Within DD-r2SCANH with spin-orbit coupling, rhombohedral Cu2GaRhO4 (#166) is found to have a computed E_gap of 2.7 eV. Within r2SCAN+rVV10, the monoclinic Fe2CoNi (010) surface (#8) (6.3 Å thick) is found to have a computed E_gap of 0.0 eV. orthorhombic Rb2Ni3Te4 (#69) was studied in PBE, where its computed E_gap equals 0.2 eV. orthorhombic K2PdIF3 (#38) was studied in HSE06, where its computed E_gap equals 1.6 eV. Within HSE06, Cs4Rb2(O2)3 (Immm) is found to have a computed E_gap of 3.2 eV. LiMg3ScO5 (R3m) was studied in HSE06, where its computed E_gap equals 4.0 eV. Within DD-r2SCANH with spin-orbit coupling, cubic Ag3AuS2 (#214) is found to have a computed E_gap of 1.1 eV. orthorhombic Re2FeCoB2 (#26) was studied in r²SCAN, where its computed E_gap equals 0.0 eV. gamma-lithium orthovanadate was studied in r²SCAN, where its computed E_gap equals 4.3 eV. Measurements on Li3VO4 (Pmn21) find an optical gap of 3.87 eV (single crystal, UV-visible transmission edge). tetragonal ordered Cs0.5Rb0.5I (#123) was studied in HSE06, where its computed E_gap equals 4.6 eV. cubic KSr3SiCl3 (#221) was studied in HSE06, where its computed E_gap equals 0.6 eV. tetragonal CsLiWS4 (#82) was studied in r2SCAN+rVV10, where its computed E_gap equals 2.2 eV. half-Heusler LuPdSb was studied in LDA, where its computed E_gap equals 0.2 eV. Within r²SCAN, tetragonal SrPtH4 (#123) is found to have a computed E_gap of 0.3 eV. FePd (R-3m) (spins alternating (11-20) planes) was studied in PBEsol, where its computed E_gap equals 0.0 eV. Within HSE06, monoclinic NaTiO(PO4) (#9) is found to have a computed E_gap of 4.8 eV. orthorhombic InB2N3 (#42) was studied in HSE06@PBE, where its computed E_gap equals 3.2 eV. Within HSE06, monoclinic KSbS2 (#15) is found to have a computed E_gap of 2.3 eV. Experimentally, it has a band gap of 1.67 eV (polycrystal, 300 K, database entry flagged as not calculated). CrO3 (Ama2) (+1.6% biaxial strain in the (010) plane) was studied in LDA, where its computed E_gap equals 1.9 eV. In the lab, unstrained CrO3 (Ama2) shows an optical gap of 2.0 eV (crystalline). Within HSE06, anti-Ruddlesden-Popper Ba4Bi2O is found to have a computed E_gap of 1.1 eV. Within HSE06, triclinic Hg3Sb2F12 (#2) is found to have a computed E_gap of 2.9 eV. Within r²SCAN, hexagonal Ti4SnB4S (#187) is found to have a computed E_gap of 0.0 eV. rock-salt strontium sulphide (#225) was studied in HSEsol, where its computed E_gap equals 3.3 eV. Experimentally, it has a band gap of 4.3 eV (rock salt, indirect). Within HSE06@PBE, rhombohedral KYS2 (#166) is found to have a computed E_gap of 3.4 eV. In experiments on KYS2 (R-3m), the band gap is 4.01 eV (doped, band edge in photoluminescence excitation). Within HSE06, cubic perovskite potassium magnesium hydride (uniaxial [111] strain of -2.25%, laterally clamped) is found to have a computed E_gap of 3.7 eV. Within DD-r2SCANH with spin-orbit coupling, Sr2TeS (R-3m) is found to have a computed E_gap of 2.9 eV. Within HSE06, Bi3O3SCl (P4/nmm) is found to have a computed E_gap of 1.7 eV. Within PBEsol, trigonal ordered CdS0.75Te0.25 (#156) (-3.6% biaxial (0001) strain at constant perpendicular cell length) is found to have a computed E_gap of 0.0 eV. Within r2SCAN+rVV10, α-Pb3V2O8 (C2) is found to have a computed E_gap of 3.1 eV. Within PBEsol, cubic Ti3InN4 (#221) is found to have a computed E_gap of 0.0 eV. orthorhombic Ba2BiInSe5 (#36) was studied in r2SCAN+rVV10, where its computed E_gap equals 1.4 eV. Measurements on it find a band gap of 1.4 eV. monoclinic GeOs2AsS2 (#8) was studied in HSE06, where its computed E_gap equals 1.1 eV.